Calculations on Ag4F10Te [No. 87] with r2SCAN meta-GGA yield a ρ of 6.05 g cm⁻³.
Calculations on an yttrium-on-zinc antisite defect in O4Y2Zn [No. 12] with DD-RSH-CAM yield an E(-1/+1) - E_VBM of 4.48 eV, an E_CBM - E(-1/+1) of 1.55 eV, an E(-3/-1) - E_VBM of 4.93 eV and an E_CBM - E(-3/-1) of 1.10 eV.
When Li2S (Fm-3m) is measured, the volume is 15.62 Å³/atom (diffraction). With optB88-vdW, we obtain for antifluorite lithium sulphide an atomic volume of 15.3 A^3/atom.
With HSE06 hybrid DFT, we obtain for Br6InScTl2 [No. 148] a theoretical smallest valence-to-conduction band separation at the same k-point of 2.96 eV, a theoretical band gap with SOC of 2.76 eV and a theoretical E_g^dir (with SOC) of 2.85 eV.
With r2SCAN+U, we obtain for a randomly mixed alloy of YCr0.5Mn0.5O3 [No. 62] a mean nearest-neighbor Cr–O bond distance of 2.00 angstrom and a mean nearest-neighbor Mn–O bond distance of 2.02 angstrom.
With r2SCAN+rVV10, we obtain for C5H7N9 [No. 7] a shear elastic modulus of 6.4 GPa, a Young's modulus of 17.2 GPa, a Poisson's ratio ν of 0.34, a ρ of 1.54 g cm⁻³, a modulus of hydrostatic compression of 14.7 GPa and a universal anisotropic index of 4.2.
With r2SCAN meta-GGA, we obtain for BLiO5U [No. 14] a number of 6d electrons per uranium atom in filled states of 1.7, an occupied U 6d band center relative to the valence band maximum of -3.42 eV, a number of 5f electrons per uranium atom in filled states of 2.5, an occupied U 5f band center relative to the valence band maximum of -1.85 eV, a number of 2p electrons per boron atom in filled states of 1.0 and an occupied B 2p band center relative to the valence band maximum of -4.28 eV.
Calculations on NaAuUSe3 [Cmcm] with r2SCAN+rVV10 yield an absolute local spin moment on U including SOC of 1.94 μB.
Calculations on As2Ba3N [No. 189] with r2SCAN meta-GGA yield a ρ of 5.184 g cm⁻³, an average nearest-neighbor distance of 2.576 angstrom, a lattice parameter along the a axis of 8.189 angstrom, a length of lattice vector c of 6.353 angstrom and an average distance from the N site to its first coordination shell of 1.563 angstrom.
Calculations on free carriers (electrons) in SrGa2Se4 (strontium selenogallate) [No. 66] with HSE06 + spin-orbit coupling yield a maximum power factor per unit relaxation time (PF/τ) for Seebeck magnitudes ≥ 100 μV/K at 300 K of 2.4 ×10¹⁰ W/(m K² s) and a maximum power factor per unit relaxation time (PF/τ) for Seebeck magnitudes ≥ 100 μV/K at 600 K of 13 ×10¹⁰ W/(m K² s).
With r2SCAN meta-GGA, we obtain for SbTaTi [No. 139] a shear elastic modulus of 43.9 GPa, a Young's modulus of 117 GPa, a Poisson's ratio ν of 0.34, a ρ of 9.93 g cm⁻³, a modulus of hydrostatic compression of 116 GPa and a universal anisotropic index of 4.0.
Calculations on AgO2Sr [No. 12] with r2SCAN meta-GGA (remark: without LO-TO splitting) yield an ω_max(Γ) of 515 cm⁻¹.
Calculations on Ho2O9Se3 [No. 176] with r2SCAN+rVV10 (remark: 4f levels left out) yield a theoretical VBM–CBM gap of 5.20 eV.
With r2SCAN meta-GGA, we obtain for Y5Ru2Sn [I4/mcm] a ⟨V_Bader⟩(Y) of 18.8 Å^3, a ⟨V_Bader⟩(Ru) of 32.0 Å^3 and a ⟨V_Bader⟩(Sn) of 44.8 Å^3.
With r2SCAN meta-GGA, we obtain for CaScSi3O8(OH) [P-1] a C45 of -0.5 GPa, a C46 of -6.6 GPa and a C56 of 3.1 GPa.
Calculations on N8Na4Np3Ta [No. 166] with r2SCAN meta-GGA yield a Np 6d partial density of states at the Fermi level per eV per Np atom of 0.063, a Np 5f partial density of states at the Fermi level per eV per Np atom of 0.48, a Ta 5d partial density of states at the Fermi level per eV per Ta atom of 0.087 and a N 2p partial density of states at the Fermi level per eV per N atom of 0.036.
With r2SCAN meta-GGA, we obtain for La2RhZn2 [No. 12] a number of 3d electrons per zinc atom in filled states of 9.9 and an occupied Zn 3d band center relative to the Fermi level of -7.31 eV.
With GGA-PBEsol, we obtain for Li2PPb2Sb [No. 160] a ΔE_f of -0.16 eV atom⁻¹.
With r2SCAN meta-GGA, we obtain for Cl2Eu7F12 [No. 174] a ΔE_f of -3.93 eV atom⁻¹.
Calculations on AgCoTe2 [No. 166] with r2SCAN+rVV10 (remark: metallic, and in good metals electrons carry most of the heat) yield a K/G of 4.48, a speed of sound (longitudinal) of 3.40 km s⁻¹, a shear-wave speed c_s of 1.41 km s⁻¹, a mean sound velocity v_m of 1.59 km s⁻¹, a Debye temp. of 164 K and a lower limit of lattice thermal conductivity of 0.41 W/(m·K).
With r2SCAN+rVV10 shifted to the HSE06 gap, we obtain for V2O5 [C2/m] a photon energy hν at the 1 per micron onset of direct absorption of 3.51 eV, a theoretical E_onset − E_g of 0.37 eV, a photon energy hν at the 10 per micron onset of direct absorption of 3.86 eV, an α at 589 nm (direct transitions only) of 0.00 per μm and a η_max of an ideal 0.5 μm thick solar cell (direct transitions only) of 1.3 %.
With GGA-PBEsol, we obtain for Cd2Hg2SSeTe2 [No. 35] a G_VRH of 13.54 GPa, a Hill Young's modulus E_H of 37.10 GPa, a maximum phonon frequency at Γ (simulation cell) of 247.0 cm⁻¹, a ΔH_mix relative to Cd4SSeTe2 (P-42m) and Hg4SSeTe2 (P-42m) of 3.744 meV atom⁻¹, a ν_VRH of 0.370 and a longitudinal sound velocity v_l (polycrystalline) of 3.111 km s⁻¹.
With r2SCAN meta-GGA, we obtain for K4Nb2O23Si8 [No. 2] a largest ω_LO among the polar modes of 1209 cm⁻¹.
Calculations on A15 vanadium-gallium with AM05 yield an electronic DOS in a window of about ±0.2 eV centered on the Fermi energy of 1.851 states/eV per atom.